DFT results

Formula  Space group  Theory  Remark  Result  expt.
amorphous Hf70Lu30 oxynitride with 50% N  -  r2SCAN+rVV10  a learned potential made the glass  vibrational entropy at 300 K 2.67 k_B per atom; zero-point vibrational energy (ZPVE) 64.1 meV per atom  -
Ni8Al2P  Immm  r²SCAN  -  E_above_hull 92 meV per atom; atomisation energy per atom 4.75 eV per atom; density of states at the Fermi energy 0.53 per eV per atom; bare electronic specific heat coefficient γ 13.8 mJ/(mol K²); crystal density 7.48 g/cm3  -
monoclinic intermetallic Zr2Zn2Ga  C2/m  r²SCAN  -  E_above_hull 77 meV per atom; atomisation energy per atom 3.87 eV per atom; density of states at the Fermi energy 0.42 per eV per atom; bare electronic specific heat coefficient γ 4.90 mJ/(mol K²); crystal density 7.11 g/cm3  -
orthorhombic intermetallic PtCu2AuZn4  Pmm2  r²SCAN  -  E_above_hull 5 meV per atom; atomisation energy per atom 3.13 eV per atom; density of states at the Fermi energy 0.26 per eV per atom; bare electronic specific heat coefficient γ 4.88 mJ/(mol K²); crystal density 11.79 g/cm3; E_form (SOC) -0.279 eV per atom  -
tetragonal yttrium gallium silicide YGa2Si  P4/mmm  r²SCAN  -  E_above_hull 174 meV per atom; atomisation energy per atom 4.02 eV per atom; density of states at the Fermi energy 0.38 per eV per atom; bare electronic specific heat coefficient γ 3.64 mJ/(mol K²); crystal density 5.67 g/cm3  -
α-Fe  -  r²SCAN  -  isochoric heat capacity CV at T = 50 K 3.5 J/(mol K); isochoric heat capacity CV at T = 100 K 12.3 J/(mol K); isochoric heat capacity CV at T = 200 K 20.4 J/(mol K); isochoric heat capacity CV at T = 298 K 22.7 J/(mol K); isochoric heat capacity CV at T = 600 K 24.4 J/(mol K); isochoric heat capacity CV at T = 1000 K 24.7 J/(mol K)  heat capacity 25.1 J/(mol K) (298.15 K, evaluated compilation)
cubic nickel aluminum germanide NiAlGe  F-43m  r²SCAN  -  E_above_hull 30 meV per atom; atomisation energy per atom 4.46 eV per atom; density of states at the Fermi energy 0.33 per eV per atom; bare electronic specific heat coefficient γ 2.34 mJ/(mol K²); crystal density 6.02 g/cm3  -
tetragonal intermetallic Pt9InSn2  P4/mmm  r²SCAN  -  E_above_hull 0.0 meV per atom; atomisation energy per atom 5.42 eV per atom; density of states at the Fermi energy 0.42 per eV per atom; bare electronic specific heat coefficient γ 11.9 mJ/(mol K²); crystal density 17.95 g/cm3; E_form (SOC) -0.383 eV per atom  -
ZrFe4Al  F-43m  r²SCAN  -  E_above_hull 38 meV per atom; atomisation energy per atom 4.84 eV per atom; density of states at the Fermi energy 0.72 per eV per atom; bare electronic specific heat coefficient γ 10.20 mJ/(mol K²); crystal density 6.96 g/cm3  -
monoclinic yttrium titanium phosphide Y5TiP6  C2/m  r²SCAN  -  E_above_hull 73 meV per atom; atomisation energy per atom 5.51 eV per atom; density of states at the Fermi energy 0.22 per eV per atom; bare electronic specific heat coefficient γ 6.1 mJ/(mol K²); crystal density 4.37 g/cm3  -
tetragonal intermetallic Sr2Ag3InSn4  P-4m2  r²SCAN  -  E_above_hull 0.0 meV per atom; atomisation energy per atom 3.16 eV per atom; density of states at the Fermi energy 0.24 per eV per atom; bare electronic specific heat coefficient γ 5.6 mJ/(mol K²); crystal density 6.91 g/cm3; E_form (SOC) -0.397 eV per atom  -
HfTaTi2N2  Pm  PBEsol+DMFT  -  γ 7.752 mJ/(mol K²)  -